Computed values

| Compound | Space group | observed | Theory | Remark | Energy of formation [eV/atom] |
|---|---|---|---|---|---|
| monoclinic iron zirconium tantalum oxide Fe2Zr3Ta2O13 | Cm | - | PBE | - | -2.68 |
| TlSe-type thallium indium sulfide | - | - | LDA | - | -0.61 |
| tetragonal SnAuRbPo3 | P4cc | - | r2SCAN+rVV10 | - | -0.35 |
| YAuAl | P-62m | - | r2SCAN | - | -0.87 |
| trigonal Al3AsO6 | P-3 | - | r2SCAN+D4 | - | -2.83 |
| trigonal intermetallic TiCrBe4 | P-3m1 | - | r2SCAN | - | -0.22 |
| orthorhombic ordered Na0.5Li0.5TaO3 | Immm | - | PBEsol | - | -2.71 |
| triclinic trivanadium pentoxide (V3O5) | P-1 | V3O5 (P2/c): formation enthalpy -1933 kJ/mol (298 K) | r2SCAN+U | - | -2.52 |
| triclinic PbMn2O6C | P1 | - | r2SCAN+rVV10 | - | -1.78 |
| Cu2BeF6 | P21/c | - | r2SCAN+rVV10 | - | -2.34 |
| cubic magnesium manganese sulfide MgMn2S4 | Fd-3m | - | LDA | - | -0.82 |
| orthorhombic rubidium cadmium antimonide RbCdSb | Pnma | - | HSE06+D3 | - | -0.47 |
| TbRhTl | P-62m | - | r2SCAN | - | -0.65 |
| orthorhombic intermetallic Fr2AgBi | Cmcm | - | r2SCAN+rVV10 | - | -0.38 |
| Hf2MoB6 | R-3m | - | r2SCAN | - | -0.80 |
| Ra2AcTaO6 | R3 | - | HSE06 | - | -2.99 |
| rhombohedral potassium indium selenide KInSe2 | R-3m | - | r2SCANh | - | -1.08 |
| trigonal GaAcTeO6 | P312 | - | r2SCAN | - | -2.26 |
| rhombohedral titanium tungsten germanide TiWGe | R3m | - | PW91 | - | 0.14 |
| CaCP2 | R-3m | - | LDA | - | 0.07 |
| spinel cadmium thioindate | - | - | r2SCAN+rVV10 | - | -0.82 |
| hexagonal WSiC2 | P63mc | - | MS2 | doubtful: it includes the strain energy of another functional's geometry | 0.41 |
| tetragonal cerium rhenium boride CeRe4B4 | P42/n | - | PBE | - | -0.34 |
| arsenopyrite (iron arsenide sulfide) | - | - | r2SCAN | - | -0.36 |
| D022 hafnium trialuminide | - | - | r2SCAN+rVV10 | - | -0.42 |
| orthorhombic HfOBr2 | Imm2 | - | r2SCAN+rVV10 | - | -2.26 |
| Fe2VS4 | Cc | - | r2SCAN+rVV10 | - | -0.76 |
| orthorhombic samarium copper germanide Sm3Cu4Ge4 | Immm | - | r2SCAN | - | -0.68 |
| orthorhombic tantalum rhenium boride TaReB | Pmma | - | PBE | - | -0.57 |
| Na2AuSn | F-43m | - | LDA | - | -0.31 |
| trigonal stannic sulfide (SnS2) | P-3m1 | formation enthalpy -153 kJ/mol, or -0.529 eV per atom | PBE | - | -0.39 |
| rhombohedral ordered GaP0.5As0.5 | R-3m | - | PBEsol | - | -0.06 |